Electron affinity
- Re: 0.060 eV
- Zn: no stable anion